Simulation summary

At the HSEsol level, FeCo2Si (No. 225) shows a net magnetic moment μ of 1.50 μB/atom. As measured, it has a saturation moment per atom of 1.5 μB (L2_1, 5 K, bulk, prepared at 1000 C).
At the optPBE-vdW level, InBPSb (No. 17) (remark: doubtful: it relaxed to a cell whose proportions differ from the given one's by over 8%) shows a softest optical mode frequency at q = 0 (negative if unstable) of -119.7 cm⁻¹.
According to r2SCAN+U, In2MnTeO8 (No. 65) has a mean Mn spin moment together with the spin it induces in its surroundings of 3 Bohr magnetons.
According to r2SCAN, SnInY (No. 63) has an absorption cross section per particle volume (C_abs/V) for a small sphere immersed in water, 400 to 700 nm of 16 μm²/μm³ and an absorption cross section per particle volume (C_abs/V) for a small sphere immersed in water, 700 to 1350 nm of 4.9 μm²/μm³.
At the r2SCAN level, Al3AgLa2 (No. 8) shows a main component Vzz of the EFG tensor at Ag of 4.95 ×10²¹ V/m² and an EFG asymmetry parameter η at the Ag site of 0.74.
According to MACE-MPA-0 (machine-learned potential), Ni2Co7Fe (No. 156) has a c44 of 63.59 GPa and an isotropic Poisson ratio (VRH) of 0.314.
According to r2SCAN+rVV10, the Cu (111)/WS2 monolayer contact has an unrelaxed work of separation W_sep of 0.857 J/m^2, an interface distance d of 2.395 Å, a contact work function of 4.931 eV and a shift of the vacuum level caused by the 2D overlayer of -0.533 eV.
According to HSE06, ordered CdSn0.5Si0.5N2 (No. 31) has a net magnetic moment μ of 0.00 μB/atom.
According to HSE06, on the structure from r2SCAN+rVV10, of the electrons alone, at long wavelengths, Zn3MnS4 (P3m1) has a birefringence of 0.012 and an index of refraction of 2.266.
At the r2SCAN level, Au2Cu2Mo (No. 164) shows a formation energy of 0.18 eV per atom.
At the r2SCAN level, HfTiMnFe (P4mm) shows a L* (CIELAB colour) of 73, a colour parameter a* of 1, a CIE 1976 b* coordinate of -1 and a CIELAB chroma C* of 2.
At the r2SCAN+U level, InCoTeO6 (No. 149) shows a highest polar LO phonon frequency of 742 cm⁻¹.
According to r2SCAN+rVV10, HfSeS (P21/m) (at 600 K) has a median group velocity of heat-carrying phonons along the direction of highest thermal conductivity of 2.2 km/s and a median relaxation time τ of the heat carriers in the direction of maximum thermal conductivity of 8.3 ps.
At the r2SCAN level, ThAl4C4 (I4/m) shows a hole effective mass in the ab plane of 0.81 mₑ and a mh* (∥ c) of 1.8 mₑ.
At the r2SCAN+rVV10 level, the (100) surface of CuSe2O5 (C2/c) (ending in Se over 2 O) shows an outward displacement of the outermost Se atoms relative to the slab centre of -0.01 Å.
At the revTPSS level, rock-salt KCl shows a bulk modulus B0 of 16 GPa. In the lab, it shows a bulk modulus of 18.1 GPa (295 K, Voigt-Reuss-Hill average of measured elastic constants).
According to HSE06, interstitial Ni in amorphous Ta2O5 (mean over sites) (remark: this method missed its lab check; a learned potential made the glass) has a vertical charge transition level above the VBM, charge +3 to +2 of 2.27 eV, a vertical charge transition level below the CBM, charge +3 to +2 of 2.61 eV, a vertical charge transition level above the VBM, charge +2 to +1 of 4.36 eV, a vertical charge transition level below the CBM, charge +2 to +1 of 0.52 eV, a vertical charge transition level above the VBM, charge +1 to +2 of 2.02 eV and a vertical charge transition level below the CBM, charge +1 to +2 of 2.86 eV.
At the PET-OMAD-S (machine-learned potential) level, WNi4 (I4/m) (+1.2% uniaxial strain along [110]) shows a softest optical mode frequency at q = 0 (negative if unstable) of 172.2 cm⁻¹.
At the r2SCAN+U shifted to the HSE06 gap level, RhNiF6 (No. 149) shows a static refractive index n(0) of 1.86, an ε∞ of 3.46, a n at 589 nm of 2.10, a long-wavelength birefringence of 0.049, a birefringence (λ = 589 nm) of 0.123 and a photon energy hν at the 1 per micron onset of direct absorption of 2.07 eV.
According to PBEsol, neutral C in an interstitial position (C_i) in FeZr2Si2 (No. 12) (30-site supercell) has a DOS within ~0.4 eV of EF of 0.599 states/eV per atom.
According to PBEsol, beta-NbBiO4 (+1% (010) biaxial strain) has a conduction-band effective mass of 1.02 mₑ.
At the r2SCAN level, La4Rh2Ga (Cc) shows a number of electrons in occupied 5d states per La atom of 2.1, a lanthanum 5d band centre (filled states only, Fermi level at zero) of -1.87 eV, a number of electrons in occupied 4f states per La atom of 0.2, a lanthanum 4f band centre (filled states only, Fermi level at zero) of -1.75 eV, a number of electrons in occupied 4d states per Rh atom of 8.3 and a rhodium 4d band centre (filled states only, Fermi level at zero) of -2.57 eV.
At the r2SCAN+rVV10 level, the tetragonal TiAl (110)/trigonal MgBe2N2 (10-11) interface shows a minimum distance across the interface d_min of 2.17 Å and an interface dipole barrier of 1.76 eV.
At the r2SCAN level, AuMoZr6 (No. 139) shows an imaginary dielectric function ε2 (interband only) at 3 eV of 16 and an imaginary dielectric function ε2 (interband only) at 5 eV of 8.4.